DFT results

| compound | symmetry | method | remark | result | experimental value |
|---|---|---|---|---|---|
| amorphous Si62C38 at 2.555 g/cm³ | - | r²SCAN+rVV10 | a learned potential made the glass | S_vib(300 K) 1.60 k_B per atom; E_ZPE 86.5 meV atom⁻¹ | - |
| MgP2Rh5Sc | P4/mmm, no. 123 | r²SCAN | - | energy above the ground-state hull 79 meV atom⁻¹; E_coh per atom 5.24 eV per atom; total density of states (TDOS) at EF 0.67 per eV per atom; γ_band 14.22 mJ/(mol K²); ρ 8.14 g/cm3 | - |
| F5Li11NiO10V3 | C2, no. 5 | harmonic phonons (r²SCAN+U, with PBEsol+U's Born charges) | - | high-to-low edge ratio of the lowest vibrational band gap in r2SCAN with a Hubbard U correction (1 if no gap exists) 1; E_ZPE (r²SCAN+U) 67.8 meV atom⁻¹; vibrational entropy at 298 K (r2SCAN+U) 486 J/(mol K); phonon heat capacity at 298 K in the harmonic approximation (r2SCAN+U) 573 J/(mol K); harmonic volumetric heat capacity at 298 K (r2SCAN+U) 3.76 MJ/(m³·K) | - |
| GaGeMn | I4/mmm, no. 139 | r²SCAN | - | energy above the ground-state hull 51 meV atom⁻¹; E_coh per atom 3.42 eV per atom; total density of states (TDOS) at EF 0.53 per eV per atom; γ_band 3.78 mJ/(mol K²); ρ 6.90 g/cm3 | - |
| B1 niobium carbide | - | r²SCAN with the coupling to phonons | - | electronic heat capacity coefficient γel (r2SCAN functional) 3.30 mJ/(mol K²) | Sommerfeld coefficient = 3 mJ/(mol K²) (from the normal state's heat capacity, on a pressed powder) |
| tau-B6Hf2Ni21 | - | r²SCAN | - | energy above the ground-state hull 0.0 meV atom⁻¹; E_coh per atom 5.47 eV per atom; total density of states (TDOS) at EF 0.66 per eV per atom; γ_band 45.0 mJ/(mol K²); ρ 9.55 g/cm3; spin-orbit-corrected formation energy per atom -0.377 eV per atom | - |
| Fe2MgY3 | P4/mmm, no. 123 | PBEsol+DMFT | - | Sommerfeld parameter γ 43.482 mJ/(mol K²) | - |
| Ru3P2 | P-3m1 | r²SCAN | - | energy above the ground-state hull 0.0 meV atom⁻¹; E_coh per atom 5.69 eV per atom; total density of states (TDOS) at EF 0.44 per eV per atom; γ_band 5.20 mJ/(mol K²); ρ 8.81 g/cm3 | - |
| AgBa2GaMg6 | R-3m, no. 166 | r²SCAN | - | energy above the ground-state hull 68 meV atom⁻¹; E_coh per atom 2.14 eV per atom; total density of states (TDOS) at EF 0.47 per eV per atom; γ_band 11.0 mJ/(mol K²); ρ 3.41 g/cm3 | - |
| Ba8Bi6O21 | P-1, no. 2 | r²SCAN | - | energy above the ground-state hull 4 meV atom⁻¹; E_coh per atom 4.62 eV per atom; total density of states (TDOS) at EF 0.11 per eV per atom; γ_band 9.1 mJ/(mol K²); ρ 7.57 g/cm3; spin-orbit-corrected formation energy per atom -1.977 eV per atom | - |
| AuLi2Sb | F-43m, no. 216 | r²SCAN | - | energy above the ground-state hull 6 meV atom⁻¹; E_coh per atom 2.86 eV per atom; total density of states (TDOS) at EF 0.05 per eV per atom; γ_band 0.48 mJ/(mol K²); ρ 7.85 g/cm3; spin-orbit-corrected formation energy per atom -0.586 eV per atom | - |
| GaLiO8W2 | P2/c, no. 13 | r²SCAN | - | vibrational entropy at 50 K 12 J/(mol K); vibrational entropy at 100 K 48 J/(mol K); vibrational entropy at 200 K 136 J/(mol K); vibrational entropy at 298 K 214 J/(mol K); vibrational entropy at 600 K 386 J/(mol K); vibrational entropy at 1000 K 530 J/(mol K) | - |
| Ta2NbW8 | C2/m | r²SCAN | - | energy above the ground-state hull 18 meV atom⁻¹; E_coh per atom 7.90 eV per atom; total density of states (TDOS) at EF 0.37 per eV per atom; γ_band 9.7 mJ/(mol K²); ρ 17.76 g/cm3; spin-orbit-corrected formation energy per atom -0.068 eV per atom | - |
| ScInTe2 | R-3m | r²SCAN+rVV10 | - | energy above the ground-state hull 21 meV atom⁻¹; E_coh per atom 3.96 eV per atom; total density of states (TDOS) at EF 0.13 per eV per atom; γ_band 1.20 mJ/(mol K²); ρ 5.72 g/cm3; spin-orbit-corrected formation energy per atom -0.980 eV per atom | - |
| SrRuO4 | I41/amd | r²SCAN | - | Cv(50 K) 32.4 J/(mol K); Cv(100 K) 70.8 J/(mol K); Cv(200 K) 103.8 J/(mol K); Cv(298 K) 118.8 J/(mol K); Cv(600 K) 138.6 J/(mol K); Cv(1000 K) 145.2 J/(mol K) | - |
| KYO2 | R-3m | r²SCAN | - | vibrational entropy at 50 K 5.6 J/(mol K); vibrational entropy at 100 K 24.0 J/(mol K); vibrational entropy at 200 K 64.0 J/(mol K); vibrational entropy at 298 K 96.0 J/(mol K); vibrational entropy at 600 K 160.0 J/(mol K); vibrational entropy at 1000 K 209.6 J/(mol K) | - |